DFT results

crystal & space group & case & theory & result & observed \\
\hline
CrTiN & P4/nmm & - & r2SCAN + spin-orbit coupling & orbital moment of Ti for c-axis magnetisation -0.002 μB; orbital moment of Ti for a-axis magnetisation -0.005 μB & - \\
InPd$_4$SnZn$_2$ & P4/mmm & - & r2SCAN meta-GGA & absorptive part of the interband relative permittivity at 3 eV 7.8; absorptive part of the interband relative permittivity at 5 eV 7.4 & - \\
Al$_2$As$_3$In$_2$P & Cm & - & r2SCAN meta-GGA & average volume per atom 24.9 A^3/atom & - \\
MoPd$_4$Pt$_4$W & P2$_1$/m & 2 + 2 superlattice & WC & mean density of states in a window of roughly ±0.4 eV centred on E$_F$ 0.780 states/eV per atom & - \\
Gd$_3$Sn$_7$ & Cmmm & - & r2SCAN meta-GGA & average volume per atom 26.4 A^3/atom & volume = 25.91 Å³/atom (diffraction) \\
BaCo$_2$P$_2$ & P3$_2$21 & - & r2SCAN meta-GGA & number of 5p electrons per barium atom in filled states 6.0; occupied Ba 5p band center relative to the valence band maximum -12.72 eV; number of 3d electrons per cobalt atom in filled states 8.0; occupied Co 3d band center relative to the valence band maximum -1.71 eV; number of 3p electrons per phosphorus atom in filled states 4.0; occupied P 3p band center relative to the valence band maximum -3.69 eV & - \\
AgGaMg$_2$Se$_4$ & I-42m & - & DFT (PBEsol) & electron effective mass 0.13 m_0 & - \\
CuGa$_4$Pt & P4/mmm & - & r2SCAN meta-GGA & mass per unit volume 8.90 g/cm^3; E$_{hull}$ (compound itself excluded from the hull) -1 meV atom⁻¹; cohesive energy 3.85 eV atom⁻¹; density of states at the Fermi level 0.33 per eV per atom & - \\